DFT results

Bi2MgO9Ra3 (No. 164) was studied in r2SCAN, where its reflectance at 450 nm equals 14 %, its reflectance at 550 nm equals 14 %, its reflectance at 633 nm equals 15 % and its reflectance at 650 nm equals 15 %. Within r2SCAN, Zr4Ru2N (Fd-3m) (remark: metallic, and in good metals electrons carry most of the heat) is found to have a bulk modulus divided by modulus of rigidity of 2.22, a longitudinal elastic wave velocity (vl) of 6.04 km s⁻¹, a S-wave velocity VS of 3.21 km s⁻¹, an average sound speed v_avg of 3.58 km s⁻¹, a Debye temperature TD of 416 K and a minimum lattice thermal conductivity κ_min of 1.1 W/m-K. Fe3Ni4Si (No. 139) was studied in PBEsol, where its compression modulus equals 209 GPa. The random-alloy phase of LaTi0.25Pd0.75O3 (No. 62) was studied in r²SCAN+U, where its volume per atom equals 13.1 A^3/atom. Within r2SCAN, La2Co2Ni (C2/m) is found to have a La-5d N(EF) per eV per La atom of 0.53, a La-4f N(EF) per eV per La atom of 0.076, a Ni-3d N(EF) per eV per Ni atom of 0.48 and a Co-3d N(EF) per eV per Co atom of 0.50. InNi2Ta (No. 225) was studied in HSE06, where its calculated VBM–CBM gap equals 0.00 eV. In experiments on GaZr2 (I4/mcm), a = 6.708, c = 5.437 Å (diffraction). Within B3LYP, GaZr2 (No. 140) is found to have a lattice constant a of 6.767 Å and a length of lattice vector c of 5.470 Å. Se8TaTi3 (No. 166) was studied in r²SCAN+rVV10, where its per-atom electron population of the occupied Ti(3d) states equals 2.7, its occupied Ti 3d band centre relative to EF equals -3.02 eV, its per-atom electron population of the occupied Ta(5d) states equals 3.7, its per-atom electron population of the occupied Se(4p) states equals 4.4 and its occupied Se 4p band centre relative to EF equals -3.22 eV. Within r2SCAN, AlCuLaNi (No. 160) is found to have a zz component of the La electric-field-gradient tensor in its principal axis system of -8.68 ×10²¹ V/m², a ηQ(La) of 0.00, a size of the La NMR quadrupolar coupling CQ of 43.2 MHz, a highest La NQR frequency of 9.26 MHz, a zz component of the Ni electric-field-gradient tensor in its principal axis system of 7.35 ×10²¹ V/m² and a ηQ(Ni) of 0.00. Within r2SCAN, Ag3(AsF6)Br2 (C2/m) is found to have an energy above the convex hull of 0.0 meV per atom, an atomization energy per atom of 3.16 eV atom⁻¹ and a mass density of 5.14 g/cm³. TiW7PdBi (P4/nmm) was studied in r2SCAN, where its volume per atom equals 17.3 A^3/atom. A neutral Pt vacancy defect (Vac_Pt) in AuCu9Pt2 (No. 123) (48-atom supercell, elemental reference states) was studied in r2SCAN, where its energy of formation equals 2.11 eV. trigonal Te(10-10) contacted by orthorhombic IrSi(101) was studied in r²SCAN+rVV10 with HSE06 band edges (remark: this method failed a lab check: a barrier's change between two metals on one substrate), where its ΦBn equals 0.280 eV and its ΦBp equals 0.132 eV. Ni on the Cu site (Ni_Cu) in AlCu2InTe4 (No. 82) was studied in r²SCAN+rVV10, against HSE06's band edges, where its ionisation energy of the defect's deepest level with respect to the closer band edge equals 0.46 eV, its donor ionization energy ΔED from the conduction band edge equals 1.16 eV, its defect acceptor level above the valence band edge equals 1.09 eV, its classical capture barrier equals 1.79 eV and its acceptor-related emission peak energy equals 0.96 eV. Within r²SCAN with HSE06 band edges, a Si vacancy defect (Vac_Si) in Ag2HgS4Si (No. 121) is found to have an E_ZPL (hole capture, initial charge -1) of 1.06 eV, a relaxation energy E_rel (hole capture, initial charge -1) of 0.46 eV, a PL band maximum ħω_max for radiative capture of a VBM hole in charge state -1 of 0.59 eV and a luminescence band width at 300 K for capture of a hole by the defect with charge -1 of 0.37 eV. Within r2SCAN, double perovskite Ba2O6OsZn is found to have a calculated VBM–CBM gap of 0.00 eV.